First-principles data

* ScCu [#62]: r²SCAN calculated band gap 0.00 eV [observed: ScCu (CsCl type, Pm-3m): band gap = 0 eV (a metal, no gap)]
* Li3LuAs2 [#164]: HSE06 calculated band gap 0.66 eV
* Rb3Sb2Br9 [#164], r2SCAN+rVV10 optimized structure: DD-RSH-CAM with spin-orbit coupling calculated band gap 2.94 eV [observed: optical gap = 2.48 eV (at an unstated temperature)]
* La2Cu3Zn5 [#115]: r²SCAN calculated band gap 0.00 eV
* CsKI2 [P4/mmm]: G0W0 with spin-orbit coupling calculated band gap 5.84 eV
* CsCu2Br2Cl [#63]: HSE06 calculated band gap 3.28 eV
* Cr2Te3 [#163]: r²SCAN calculated band gap 0.00 eV
* SrTa4O11 [#182], under uniaxial strain of +1% in the [1-100] direction: HSE06 calculated band gap 5.05 eV